trigonal GaPO4(10-12) on top of anti-K2NiF4-type Ca4Bi2O(001) | r2SCAN+rVV10 with HSE06 band edges | valence offset (film less substrate) -4.54 eV | conduction offset (film less substrate) 1.25 eV
orthorhombic IrSi | vdW-DF-cx | magnetic moment 0.00 μB per atom
BaCaPt2 (space group P-6m2) | r²SCAN | electrons per atom (filled shells, Ba 5p) 6.0 | band centre from the Fermi level (filled shells, Ba 5p) -13.41 eV | electrons per atom (filled shells, Pt 5d) 9.4 | band centre from the Fermi level (filled shells, Pt 5d) -2.83 eV
crystalline HfSc/amorphous Al2O3, interfacial oxygen 7 nm⁻² | r2SCAN with HSE06 band edges (remark: a learned potential made the glass; doubtful) | hole barrier 5.049 eV
Bi2CuSbO6 (space group P21/c) | r²SCAN | volume 13.7 Å³ per atom
HfPd5Zn (space group P4/mmm) | r²SCAN | unscreened plasma energy of free electrons 4.56 eV | lowest plasmon 9.49 eV | sunlight absorbed by an opaque piece 48 % | daylight through a 10 nm film 18 % | width of hyperbolic range 0.00 eV | mean interband ε2 from 800 to 2500 nm 16
LaPd5Sn3 (space group Cmcm) | r²SCAN | formation energy -0.63 eV per atom
C8H26Al2N4 (space group P-1) | rVV10 | volume 8.2 Å³ per atom
MgHg2Zn2Se5(100) (space group I-4m2), 8.3 Å thick layer | r²SCAN | surface electron affinity 4.27 eV
monoclinic HfO2 (space group P21/c), Sn on Hf's site next to Zr on Hf's site | HSE06 (remark: shallow levels aren't counted) | highest stable charge 0 e | lowest stable charge -2 e
InGa7P8 (space group R3m), N substituting for P (site 8 of 8), 1/24 substitution | sX-LDA | theoretical widest gap near the Fermi level 0.601 eV | theoretical gap between filled and empty levels 0.601 eV
C4H5N3O2 (space group P1) | rVV10 | hole mass (harmonic mean over directions) 1.536 m_e
ScInZnN (space group Cmcm) | PBEsol (remark: doubtful: the cell and its end members may not have kept one structure) | energy of mixing from Sc2ZnN and In2ZnN in the Cmcm structure -191.0 meV/atom
Zn8N4H3F (space group C222) | HSE06 (remark: doubtful: the cell and its end members may not have kept one structure) | energy of mixing from Zn2NF and Zn2NH in the I41/amd structure -5.928 meV/atom
LaOI (space group P4/nmm) | r2SCAN+U ΔSCF, scaled to measurement | estimated energy of Ce³⁺'s lowest 4f-5d absorption 3.26 eV
Mn2ZrSe4 (space group P4122) | r2SCAN shifted to the HSE06 gap | theoretical onset above band gap 0.73 eV | onset of direct absorption at 10 per μm 2.04 eV | direct absorption at 589 nm 9.9 per μm | efficiency of an ideal solar cell 0.5 μm thick by direct absorption 18.6 %
PbZn3S4 (space group P-43m) | evGW0@PBEsol | theoretical smallest direct gap 2.698 eV
Th2IrAu (space group R-3m) | r²SCAN | formation energy -0.91 eV per atom
BiCrS2 (space group P21/m) | r2SCAN+rVV10 | states at the Fermi level 0.13 per eV per atom
Ag3Cl2F (space group I4/mmm) | r²SCAN | mean Bader basin volume (Ag) 19.0 Å³ | mean Bader basin volume (Cl) 22.4 Å³ | mean Bader basin volume (F) 13.6 Å³
Zr12Co6In (space group Im-3) | r²SCAN | permittivity at 633 nm (ε1) 2.3 | permittivity at 633 nm (ε2) 23
scheelite-type YAsO4 | r²SCAN | bulk modulus 159 GPa; vs observed: bulk modulus 149 GPa (powder, 295 K, synchrotron XRD in a diamond-anvil cell)
Ag5In (space group R32) | r²SCAN (remark: metallic, and in good metals electrons carry most of the heat) | electronic thermal conductivity by Wiedemann Franz at 300 K 150 W/(m K) | bulk over shear modulus 3.64 | longitudinal sound speed 3.64 km/s | transverse sound speed 1.63 km/s | mean sound speed 1.84 km/s | Debye temperature 209 K | minimum lattice thermal conductivity 0.56 W/(m K)
GeIr2Se5 (space group P2/m) | r2SCAN with spin–orbit coupling (remark: The undoped crystal's own electrons and holes change the coefficient by 10 μV/K or more up to 10¹⁸ per cm³ at 600 K and up to 10¹⁹ at 900 K, and the second set's often at heavier doping and lower temperature too. Those values, of which some even have their sign reversed, hang on the gap, and on giving electrons and holes the same relaxation time. r2SCAN usually makes a gap too narrow. HSE06 gives these bands a gap of 1.30 eV) | undoped Seebeck coefficient (best conducting, 600 K) -296 μV/K | undoped Seebeck coefficient (best conducting, 900 K) -223 μV/K | undoped Seebeck coefficient (second, 600 K) -468 μV/K | undoped Seebeck coefficient (second, 900 K) -305 μV/K | undoped Seebeck coefficient (third, 600 K) 604 μV/K | undoped Seebeck coefficient (third, 900 K) 415 μV/K